With PBEsol+U, we obtain for Mg2FeTaO6 (R3) (remark: not the ground state) a maximum site-projected spin moment of 4.253 Bohr magnetons.
With r²SCAN+U, we obtain for triclinic CoCaP2O7 (P-1, triclinic) (absolute temperature 600 K) a median mean free path of heat-carrying phonons of 1.4 nm, a v_median of heat-carrying phonons of 2.7 km s⁻¹ and a κ-weighted median phonon relaxation time of 0.53 ps.
Calculations on RbCrUO6(NO3) (P21/c) with r²SCAN yield an energy above the ground-state hull of 0.0 meV/atom, an E_coh of 5.05 eV per atom, a density of 3.98 g cm⁻³ and a formation energy per atom including spin-orbit coupling of -1.975 eV per atom.
Calculations on cubic Au4YSb (F-43m, cubic) with r²SCAN yield an interband imaginary permittivity ε″ at 0.5 eV of 40, an interband imaginary permittivity ε″ at 0.75 eV of 57, an interband imaginary permittivity ε″ at 1 eV of 47, an interband imaginary permittivity ε″ at 1.25 eV of 42, an interband imaginary permittivity ε″ at 1.5 eV of 42 and an interband imaginary permittivity ε″ at 2 eV of 36.
With r²SCAN+rVV10, we obtain for a NiAl(110) contact to 1L-PtTe2 a W_ad (unrelaxed) of 1.08 J/m2, a height of the monolayer above the substrate surface of 2.55 Å, a WF of the contact of 4.91 eV and a change in E_vac after adding the 2D layer of -0.308 eV.
With r²SCAN, we obtain for monoclinic GdS2 (P21/c, monoclinic) (absolute temperature 600 K) a frequency below which phonons contribute 50% of κ_L of 50 1/cm and a frequency below which phonons contribute 90% of κ_L of 134 1/cm.
Calculations on Ba2Hf7O16 (R-3) (at 300 K) with r²SCAN yield an a-axis phonon thermal conductivity κ_ph of 3.9 W/mK, a κ_L,b of 3.9 W/mK and a c-axis lattice thermal conductivity of 6.1 W/mK.
With r²SCAN+rVV10, we obtain for Sn2Te5 (C2/m) a m_e* at 15° from the (100) plane normal of 0.082 mₑ, an electron effective mass along the b axis of 0.26 mₑ and an electron effective mass in a direction tilted 15 degrees from the c axis of 0.45 mₑ.
With GGA-PBEsol, we obtain for trigonal Ga2In2Ca (P-3m1, trigonal) a lowest Γ-point phonon frequency excluding acoustic modes (imaginary reported as negative) of 29.20 1/cm.
Calculations on a (100)-oriented surface of monoclinic MoSrSiO5 (C2/c, monoclinic) (O termination above O and SrMoSiO) with r²SCAN+U yield a surface formation energy of 0.9 J/m2.
With r²SCAN+rVV10, we obtain for Sb2OS2 (C2/m) an energy above the ground-state hull of 0.0 meV/atom, an E_coh of 3.62 eV per atom, a density of 4.90 g cm⁻³ and a formation energy per atom including spin-orbit coupling of -0.686 eV per atom. Measurements on it find a density of 4.68 g/cm³ (kermesite).
With r²SCAN+rVV10, we obtain for P63/mmc Hf(0001) on P63mc BeO(0001)A a minimum atom–atom distance between film and substrate of 2.15 Å and a potential step due to the interface dipole of 0.178 eV.
Calculations on tetragonal AuCoBa2N (P4/mmm, tetragonal) with LDA yield a lowest Γ-point phonon frequency excluding acoustic modes (imaginary reported as negative) of -38.95 1/cm.
With r²SCAN+rVV10 with HSE06 band edges, we obtain for a sulfur self-interstitial in rhombohedral YRbS2 (R-3m, rhombohedral) (under the most favorable growth conditions for the defect) a formation energy at the VBM for charge state +2 of 0.63 eV, a formation energy at the VBM for charge state +1 of 1.07 eV, a formation energy at the VBM for charge state 0 of 1.55 eV and a formation energy at the VBM for charge state -2 of 7.72 eV.
Calculations on monoclinic YTl4Cl7 (C2/m, monoclinic) with r²SCAN+rVV10 yield an energy above the ground-state hull of 62 meV/atom, an E_coh of 3.60 eV per atom, a density of 5.28 g cm⁻³ and a formation energy per atom including spin-orbit coupling of -1.627 eV per atom.
Calculations on orthorhombic Zn2AgPt (Pmmm, orthorhombic) with r²SCAN yield an average partial charge on platinum by Bader partitioning of -0.81 e, an average partial charge on silver by Bader partitioning of -0.18 e and an average partial charge on zinc by Bader partitioning of 0.49 e.
Calculations on orthorhombic Au4Sc3Ge2Si2 (Immm, orthorhombic) with r²SCAN yield a mean Sc Bader volume of 11.9 Å^3, a mean Au Bader volume of 21.9 Å^3, a mean Ge Bader volume of 22.5 Å^3 and a mean Si Bader volume of 14.3 Å^3.
Calculations on Sm on Cs's site in CsSmSiS4 (P212121) with r²SCAN+rVV10 with HSE06 band edges (remark: further charges may be stable) yield a number of unpaired spins in the +2 charge state (4f electrons not counted) of 0.00, a number of unpaired spins in the +1 charge state (4f electrons not counted) of 1 and a number of unpaired spins in the 0 charge state (4f electrons not counted) of 0.00.
Calculations on cubic AlIrTiBe (F-43m, cubic) with B1WC yield a lowest Γ-point phonon frequency excluding acoustic modes (imaginary reported as negative) of 202.3 1/cm.
Calculations on cubic LaH3 with r²SCAN + SOC (remark: The undoped crystal's own electrons and holes change the coefficient by 10 μV/K or more up to 10¹⁸ per cm³ at 300 K, up to 10¹⁹ at 600 K and up to 10²⁰ at 900 K, and the second set's often at heavier doping and lower temperature too. Those values hang on the gap, and on giving electrons and holes the same relaxation time. r2SCAN usually makes a gap too narrow. HSE06 gives these bands a gap of 0.21 eV) yield a Seebeck coefficient S (undoped, DOS scattering, 300 K) of 195 μV K⁻¹, a Seebeck coefficient S (undoped, DOS scattering, 600 K) of 134 μV K⁻¹ and a Seebeck coefficient S (undoped, DOS scattering, 900 K) of 110 μV K⁻¹.
With r²SCAN, we obtain for monoclinic AlGa3N4 (Pm, monoclinic) a largest component of the Pockels tensor of 0.86 pm/V, a (n³r)_max of 10.0 pm/V and a max. EO figure of merit n³r/ε_r (ε_r parallel to the field) of 1.00 pm/V.
With r²SCAN, we obtain for tetragonal ZnPd3Hf2 (P4mm, tetragonal) a formation enthalpy of -0.7 eV per atom.
Calculations on orthorhombic GaZn3Ni4 (Pmma, orthorhombic) with r²SCAN yield a worst-axis ρ_0λ of 17.0 ×10⁻¹⁶ Ω m².
Calculations on monoclinic V2Li2O5F2 (Cc, monoclinic) with r²SCAN + SOC yield a hole-band spin splitting of 6 meV and a conduction band spin-splitting energy of 14 meV.
With r²SCAN, we obtain for Pd5B (P21/c) an average partial charge on palladium by Bader partitioning of -0.09 e and an average partial charge on boron by Bader partitioning of 0.46 e.
Calculations on orthorhombic perovskite RuSrO3 with r²SCAN yield a shear modulus G of 77 GPa. When it is measured, the shear modulus is 60.1 GPa (sound velocities).
Calculations on the lithium-sulfur pair (Li(Zn)–S(O)) in wurtzite ZnO (P63mc, hexagonal) with HSE yield a net spin moment at charge +1 of 0 Bohr magnetons and a net spin moment at charge -1 of 0 Bohr magnetons.
Calculations on orthorhombic Co5La6GeC5 (Pmmm, orthorhombic) with r²SCAN yield a B_0 of 104 GPa.
Calculations on monoclinic HfLa2CaO6 (P21/c, monoclinic) with r²SCAN yield a vibrational Helmholtz energy A_vib at 50 K of 54 meV/atom, a vibrational Helmholtz energy A_vib at 100 K of 52 meV/atom, a vibrational Helmholtz energy A_vib at 200 K of 40 meV/atom, a vibrational Helmholtz energy A_vib at 298 K of 19 meV/atom, a vibrational Helmholtz energy A_vib at 600 K of -82 meV/atom and a vibrational Helmholtz energy A_vib at 1000 K of -273 meV/atom.
Calculations on Ca2Cu2US5 (C2/m) with r²SCAN yield an average partial charge on calcium by Bader partitioning of 1.55 e, an average partial charge on copper by Bader partitioning of 0.46 e, an average partial charge on uranium by Bader partitioning of 2.02 e and an average partial charge on sulfur by Bader partitioning of -1.21 e.
Calculations on orthorhombic ZrCr2O8 (Pmn21, orthorhombic) with HSE yield a calculated minimum direct energy gap of 3.70 eV and a calculated band gap in the presence of spin-orbit coupling of 3.59 eV.
With r²SCAN+U, we obtain for monoclinic PuCoBaO5 (C2/c, monoclinic) a magnetic moment on the cobalt atom of 2.44 Bohr magnetons and a magnetic moment on the plutonium atom of 2.16 Bohr magnetons.